Calculated properties

Calculations on BaAgP (P63/mmc) with r2SCAN with spin–orbit coupling (remark: The undoped crystal's own electrons and holes change the coefficient by 10 μV/K or more up to 10¹⁸ per cm³ at 600 K and up to 10¹⁹ at 900 K, and the second set's often at heavier doping and lower temperature too. Those values hang on the gap, and on giving electrons and holes the same relaxation time. r2SCAN usually makes a gap too narrow. HSE06 gives these bands a gap of 0.74 eV) yield an undoped electrical conductivity over relaxation time at 300 K of 0.00099 ×10¹⁸ per Ω m s, an undoped electrical conductivity over relaxation time at 600 K of 0.15 ×10¹⁸ per Ω m s and an undoped electrical conductivity over relaxation time at 900 K of 1.0 ×10¹⁸ per Ω m s.
With PET-MAD-S 1.6 (machine-learned potential), we obtain for the (11-20) facet of As2C2Nb3Ti (P3m1, #156) (film thickness 6.5 Å) a specific surface energy of 2.37 J m⁻².
With r2SCAN with spin–orbit coupling, we obtain for electron transport in rock-salt SbY (remark: The undoped crystal's own electrons and holes change the coefficient by 10 μV/K or more up to 10²⁰ per cm³ at 300 K, up to 10²¹ at 600 K and up to 10²¹ at 900 K, and the second set's often at heavier doping and lower temperature too. Those values hang on the overlap, and on giving electrons and holes the same relaxation time. r2SCAN can close a real gap. HSE06 gives these bands no gap) a S (600 K, doping 1e+18 cm⁻³) of -16 uV/K, a S (600 K, doping 1e+19 cm⁻³) of -16 uV/K, a S (600 K, doping 1e+20 cm⁻³) of -17 uV/K and a S (600 K, doping 1e+21 cm⁻³) of -21 uV/K.
With r2SCAN+rVV10, we obtain for MgGa2Te4 (P-42m) (at 600 K) a lattice thermal conductivity κL of 2.6 W m⁻¹ K⁻¹, an isotopically pure κph of 2.7 W m⁻¹ K⁻¹, a phonon thermal conductivity κph in grains of size 100 nm of 1.9 W m⁻¹ K⁻¹, a phononic thermal diffusivity of 2.0 mm²/s, a volumetric heat capacity at constant volume of 1.29 MJ/(m³ K) and an anharmonic phonon line width in % of frequency (heat-capacity-weighted average) of 2.0.
Calculations on P2W (Cmc21, #36) with r²SCAN yield an ωp of 2.4 eV, a Fermi velocity vF (rms) of 0.43 ×10⁶ m/s, a logarithmic average phonon frequency ω_log of 26 meV, a root-mean-square phonon energy ħω_2 weighted by electron–phonon coupling of 33 meV, an electron-phonon coupling constant λ times mean square phonon energy of 200 meV² and a phonon energy at which the cumulative electron-phonon coupling λ(ω) reaches half its total of 23 meV.
With r2SCAN+rVV10, we obtain for an orthorhombic CaBr2(010)/tetragonal SnO2(110) stack a W_sep of 1.15 J m⁻², a shortest distance across the interface of 2.23 angstrom and an interface dipole barrier of 0.134 eV.
Calculations on Cl3La4NS3 (P63mc, #186) with r2SCAN shifted to the HSE06 gap yield a refractive index in the long-wavelength limit of 2.26, a high-frequency dielectric constant ε∞ of 5.10, a refractive index at 589 nm of 2.35, an optical anisotropy Δn in the long-wavelength limit of 0.031, an optical birefringence at 589 nm of 0.040 and a νd of 18.
Calculations on the (100) facet of NNb2Zr (P4/nmm, #129) (film thickness 8.2 Å) with r²SCAN yield a mean nearest-neighbour distance of 2.287 angstrom, a film thickness (nucleus to nucleus) of 6.691 angstrom and a smallest interatomic separation of 1.967 angstrom.
Experiment gives Bi2O3 (α) a band gap of 2.85 eV (indirect). With HSE, we obtain for Bi2O3 (P21/c, #14) a calculated band gap Eg of 3.34 eV.
Calculations on a β-Ta2N(0001)/rhombohedral PtTe(0001) stack with r2SCAN+rVV10 yield a W_sep of 2.34 J m⁻², a shortest distance across the interface of 2.67 angstrom and a contact potential difference (CPD) of 0.18 eV.
Calculations on O6P4Se (P21/c, #14) with r2SCAN+rVV10 yield an E_hull of 149 meV/atom, a crystal binding energy relative to isolated atoms of 4.61 eV/atom and a crystal density of 2.82 g/cc.
Calculations on Ni on In's site in CaIn2S4 (Cccm) with r2SCAN with HSE06 band edges yield a ZPL energy for electron capture by the 0 charge state of 2.02 eV, a relaxation energy for electron capture in charge state 0 of 0.49 eV, an average vibrational quantum for electron capture by a centre of charge 0 of 30 meV, a HR factor S, lower limit (e⁻ capture, charge state 0) of 16.7, a classical CC-diagram barrier to nonradiative electron trapping by a defect of charge 0 of 1.18 eV and a PL peak position for radiative electron capture by the 0 charge state of 1.53 eV.
Calculations on the (010) facet of Cu3S5Sc2Tl (Cmcm, #63) with r²SCAN yield a specific surface energy of 0.43 J m⁻².
As measured, B2BaO6Zr (R3c) has a volume of 13.07 Å³/atom (diffraction). Calculations on B2BaO6Zr (R-3c, #167) with r²SCAN yield a volume per atom of 13.2 Å³/atom.
Calculations on BaO9Sn2Sr2Ti (P3m1, #156) with r²SCAN yield a cell parameter a of 5.710 angstrom, a unit-cell edge length c of 6.982 angstrom, a crystal density of 6.249 g/cc and a mean nearest-neighbour distance of 2.158 angstrom.
Calculations on the (110) facet of FrGaSSe (P-1, #2) (film thickness 10.6 Å) with TASK yield a surface EA of 1.10 eV.
Calculations on La3CuSnSe7 (P63) with PET-OMat-S (machine-learned potential) yield a volume per atom of 26.8 Å³/atom.
Calculations on holes in ErAlGe (Cmcm) with r2SCAN with spin–orbit coupling (remark: The undoped crystal's own electrons and holes change the coefficient by 10 μV/K or more up to 10²¹ per cm³ at 300 K, up to 10²¹ at 600 K and up to 10²¹ at 900 K, and the second set's often at heavier doping and lower temperature too. Those values hang on the overlap, and on giving electrons and holes the same relaxation time. r2SCAN can close a real gap) yield a S (900 K, doping 1e+18 cm⁻³) of 14 uV/K, a S (900 K, doping 1e+19 cm⁻³) of 14 uV/K, a S (900 K, doping 1e+20 cm⁻³) of 14 uV/K and a S (900 K, doping 1e+21 cm⁻³) of 13 uV/K.
Calculations on a Bi vacancy in Bi14O36Se5 (C2, #5) (4c position, (x, y, z) = (0.24, 0, 0.82), μi fixed by equilibrium with the crystal's decomposition products) with r2SCAN with HSE06 band edges yield a formation energy at the VBM for charge state +1 of -0.20 eV, a formation energy at the VBM for charge state 0 of 1.55 eV, a formation energy at the VBM for charge state -1 of 3.43 eV, a formation energy at the VBM for charge state -2 of 5.15 eV and a formation energy at the VBM for charge state -3 of 6.35 eV.
With r²SCAN, we obtain for S3V2 (P-1, #2) (for T = 300 K) a lattice thermal conductivity κL of 1.0 W m⁻¹ K⁻¹, an isotopically pure κph of 1.0 W m⁻¹ K⁻¹, a phonon thermal conductivity κph in grains of size 100 nm of 0.89 W m⁻¹ K⁻¹, a phononic thermal diffusivity of 0.47 mm²/s, a volumetric heat capacity at constant volume of 2.13 MJ/(m³ K) and an anharmonic phonon line width in % of frequency (heat-capacity-weighted average) of 7.0.
With r2SCAN shifted to the HSE06 gap, we obtain for F5LiNaPd (C2/c, #15) a calculated absorption edge offset above Eg of 0.05 eV, an absorption threshold for vertical transitions at α = 10 μm⁻¹ of 3.23 eV, an α_dir(589 nm) of 0.00 per μm and a limiting efficiency of a 0.5-micrometre-thick solar cell based on the direct absorption spectrum of 5.0 %.
Calculations on the (10-14) facet of MnO (P63/mmc, #194) with r2SCAN+U yield a specific surface energy of 1.12 J m⁻².
Calculations on Al on Si's site in Ag2BeSiS4 (I-4) (in the growth that favours it most) with r2SCAN with HSE06 band edges yield a formation energy at the VBM for charge state +1 of 1.45 eV, a formation energy at the VBM for charge state 0 of 1.33 eV and a formation energy at the VBM for charge state -1 of 1.54 eV.
With r2SCAN+U, we obtain for Al4Cr2O9 (P-3c1, #165) (for T = 600 K) an ω at 50% κph accumulation of 120 cm^-1 and an ω at 90% κph accumulation of 305 cm^-1.